{"formula": "NaOsCl6", "sg": "R-3, No. 148", "xc": "r2SCAN+rVV10 shifted to the HSE06 gap", "refractive index at 589 nm (across c)": 2.69, "refractive index at 589 nm (along c)": 2.70}
{"formula": "CsPbInCl6", "sg": "P312, No. 149", "xc": "MACE-MPA-0 (machine-learned potential)", "lowest optical phonon at the zone centre (negative if imaginary) [cm⁻¹]": 28.24}
{"formula": "Pd3Co", "sg": "P6_3/mmc, No. 194", "case": "ε_biax = -0.75% in the (0001) plane", "xc": "DFT-LDA", "density of states within about 0.2 eV of the Fermi level [states/eV per atom]": 1.422, "spin polarisation near the Fermi level [%]": -70.11, "largest spin moment on one atom [μB]": 2.096, "measured": "unstrained Pd3Co (alloy, Fm-3m): ordered moment 2 μB (for Co, neutron diffuse scattering)"}
{"formula": "ordered NaPt2Se0.5S2.5", "sg": "Cm, No. 8", "xc": "evGW0@r2SCAN", "calculated band gap [eV]": 1.8}